Simulation summary

Compound & Symmetry & Functional & K$_{0}$ [GPa] & measured \\
\hline
Hf₃AuN & Pm3̄m & r2SCAN & 187 & - \\
Lu2O3 & Ia-3 & r2SCAN & 163 & bulk modulus 161 GPa (powder, sonic resonance) \\
MgNi$_{3}$P$_{2}$ & C2/m & r2SCAN & 159 & - \\
IrZn$_{5}$ & Cmmm & r2SCAN & 133 & - \\
Mg$_{3}$PN & Pm-3m & r2SCAN & 100 & - \\
IrGaGe2 & Cmcm & r2SCAN & 140 & - \\
AuSb$_{2}$H$_{4}$F$_{16}$ & P-1 & r2SCAN+rVV10 & 21 & - \\
SnGe2SiSe8 & P2 & PBEsol & 18 & - \\
rocksalt ThN & - & r2SCAN & 187 & bulk modulus 175 GPa (298 K) \\
Y$_{2}$ScAl$_{2}$ & P4/mbm & r2SCAN & 66 & - \\
SrTiTeO$_{6}$ & P312 & r2SCAN & 103 & - \\
CaTiPt$_{6}$ & P4/mmm & PET-OMat-S (machine-learned potential) & 170 & - \\
SrAu$_{3}$In$_{3}$ & Pmmn & r2SCAN & 72 & - \\
ZrPd$_{6}$Ag & P4/mmm & r2SCAN & 170 & - \\
Li$_{5}$PTe & P4/mmm & LDA & 38 & - \\
Ti$_{5}$VS$_{10}$ & P-1 & r2SCAN & 57 & - \\
K$_{4}$HCl$_{2}$Br & P2/m & PET-OMAD-S+D3(BJ) (machine-learned potential) & 17 & - \\
BiTa$_{7}$O$_{19}$ & P-6c2 & r2SCAN & 200 & - \\
In$_{3}$AlNP$_{3}$ & Amm2 & SevenNet-0 (machine-learned potential) & 68 & - \\
Zn$_{2}$MnTe$_{3}$ & Cc & r2SCAN+rVV10 & 49 & - \\
SrGaAsTe & Cmc2$_{1}$ & r2SCAN & 40 & - \\
Nb2CTeS & P3m1 & r2SCAN+rVV10 & 73 & - \\
WIr$_{5}$ & Cmmm & HSE06 & 387 & - \\
PbMgF6 & R-3 & r2SCAN & 24 & - \\